First-principles data

According to r²SCAN+rVV10, a Sc (0001)/O-ended PtCoO2 (01−11) stack (remark: this method failed its lab check) has a work of separation of 5.20 J/m², a work of adhesion (at most twice the metal's surface energy) of 3.00 J/m² and a contact angle of 0 degrees.

According to r2SCAN meta-GGA, InNbTaC (#187) has a mean interband ε2 from 800 to 2500 nm of 26.

According to r²SCAN+rVV10, a TiAl (101)/HfSi (111) stack has a spacing of 1.61 Å.

According to r²SCAN+rVV10, CuLa2RbSe3S (#63) has an electron mass (along a) of 0.37 m_e, an electron mass (along b) of 0.84 m_e and an electron mass (along c) of 1.8 m_e.

At the r²SCAN + SOC level, conduction electrons in V2Ba2O7 (#2) (remark: The electrons are so heavy that they may hop rather than move in bands, which the calculation assumes) shows a Seebeck coefficient at 600 K (doping 1e+18 per cm³) of -790 μV/K, a Seebeck coefficient at 600 K (doping 1e+19 per cm³) of -592 μV/K, a Seebeck coefficient at 600 K (doping 1e+20 per cm³) of -393 μV/K and a Seebeck coefficient at 600 K (doping 1e+21 per cm³) of -197 μV/K.

According to HLE17, GaOBr (Pmmn) (remark: doubtful) has a hole mass (harmonic mean over directions) of 1.608 m_e.

According to r²SCAN+rVV10, In2Sb2O5Cl2 (#2) has a theoretical band gap of 3.57 eV.

At the r2SCAN meta-GGA level, LaAu3Al4 (P4/mmm) shows a mean Bader basin volume (La) of 22.2 Å³, a mean Bader basin volume (Au) of 34.3 Å³ and a mean Bader basin volume (Al) of 8.5 Å³.

According to r²SCAN + SOC, Li2Cd(CO3)2 (R-3) has a valence spin splitting of 0.00 meV, a valence spin splitting coefficient α of 0.00 eV Å, a conduction spin splitting of 0.00 meV and a conduction spin splitting coefficient α of 0.00 eV Å.

According to r²SCAN with HSE06 band edges, In on the Cu site (InCu) in InCuSeS (#9) has a transition level above valence band (+2/+1) of 0.96 eV, a transition level below conduction band (+2/+1) of 0.04 eV, a transition level above valence band (+1/0) of 0.99 eV and a transition level below conduction band (+1/0) of 0.01 eV.

According to LDA+SOC, a nanosheet of RhTeBr (#156) (2-layer slab) has a theoretical smallest direct gap of 0.986 eV.

At the r2SCAN meta-GGA level, a (001) film of FeF2 (about 10 Å thick, with Br for the outermost F) shows an electron affinity of 4.49 eV.

At the r2SCAN meta-GGA level, Sr2B2O5 (#14) (for T = 300 K) shows a cubic forces at classical thermal displacements percent of harmonic of 14, a four phonon percent of heat carrying phonons scattering of 15 and a tunnelling percent of conductivity of 17.

At the r²SCAN with HSE06 band edges level, the O self-interstitial (O_{i}) in AgMoO6P (#14) shows a zero phonon line (electron capture at charge +1) of 2.40 eV, a relaxation energy (electron capture at charge +1) of 1.00 eV, a mean phonon energy (electron capture at charge +1) of 66 meV, a classical barrier to nonradiative capture (electron capture at charge +1) of 0.49 eV, an emission peak if radiative (electron capture at charge +1) of 1.40 eV and an emission width at 300 K (electron capture at charge +1) of 0.65 eV.

At the HSE06 hybrid DFT level, PbSnSi (#44) shows a theoretical band gap of 0.00 eV.

At the r²SCAN shifted to the HSE06 gap level, ScCuBi2S5 (#36) shows a theoretical onset above band gap of 0.36 eV, an onset of direct absorption at 10 per μm of 2.67 eV, a direct absorption at 589 nm of 1.4 per μm and an efficiency of an ideal solar cell 0.5 μm thick by direct absorption of 17.4 %.

At the mTASK level, a neutral As vacancy in Fr3As (P63/mmc) (24-atom cell) shows a density of states within about 0.4 eV of the Fermi level of 0.294 states/eV per atom.

At the r2SCAN meta-GGA level, PbCa2Si3O9 (#2) shows an electron effective mass of 1.30 electron masses.

At the HSE06 hybrid DFT level, ScSr2P2 (#72) shows a sizes of the largest moments within atomic spheres (Sc) of 0.43 μB.

At the r2SCAN meta-GGA level, Ga6NbHf (#123) shows a states at the Fermi level per eV per atom of its element (Hf 5d) of 0.36, a states at the Fermi level per eV per atom of its element (Nb 4d) of 0.48, a states at the Fermi level per eV per atom of its element (Ga 4s) of 0.007 and a states at the Fermi level per eV per atom of its element (Ga 4p) of 0.065.

According to r2SCAN meta-GGA, Pd3MnO8 (#166) (remark: without LO-TO splitting) has a highest zone-center phonon of 609 cm⁻¹.

At the r²SCAN+rVV10 level, Ni4Cu3Al7 (Amm2) shows a formation energy of -0.49 eV per atom.

At the r2SCAN meta-GGA level, a C–P defect pair (CGa–PN) in GaN (remark: C_Ga–P_N can rearrange into a lower defect) shows a metastable transition level above valence band (+4/+3) of -0.54 eV and a metastable transition level above valence band (+3/+2) of -0.04 eV.

According to DFT (PBEsol), the (100) surface of AlAg7 (#139) (film 6.1 angstroms in thickness) has a density of states within about 0.2 eV of the Fermi level of 0.297 states/eV per atom.

At the r2SCAN meta-GGA level, ZrSc3Si8 (#25) shows a bulk modulus of 101 GPa.

According to HSE06 hybrid DFT, Na7Co2O6 (C2/c) has a magnetic moment of 0.07 μB per atom.

When unstrained CdS (wurtzite, P63mc) is measured, the band gap is 2.5 eV. According to DD-RSH-CAM, rock-salt CdS (#225) (uniaxial strain ∥ [001]: +4.5%) has a theoretical smallest direct gap of 2.562 eV.

According to r2SCAN meta-GGA, Ni2ScSi2 (#139) has an interband ε2 (3 eV) of 12 and an interband ε2 (5 eV) of 7.8.

At the r²SCAN+rVV10 level, an orthorhombic Mo2C (010)/cubic CoSi (111) junction shows a work of separation of 4.40 J/m², a shortest distance across of 1.89 Å and a contact potential of -0.65 eV.

As measured, ZrN (Fm-3m) has a plasma energy of 8.07 eV (film, 295 K, Drude-Lorentz fit to published optical spectra). At the DFT (PBEsol) level, rock-salt ZrN shows a phonon-limited resistivity at 300 K along the best direction of 10.88 μΩ cm, a ratio of the highest to the lowest resistivity by direction of 1.00, a phonon-limited resistivity at 77 K by Ziman's formula of 0.91 μΩ cm, a rise of the phonon-limited resistivity with temperature at 300 K of 0.436 % per K, a Drude lifetime of the electrons at 300 K of 5.7 fs and a plasma energy in PBEsol of 8.91 eV.

According to r2SCAN meta-GGA, SrAu9Al2 (I41/amd) has a states at Fermi level with spin-orbit coupling of 0.33 per eV per atom.

At the r²SCAN+rVV10 level, SeAt (P-1) shows an electron effective mass of 0.33 electron masses.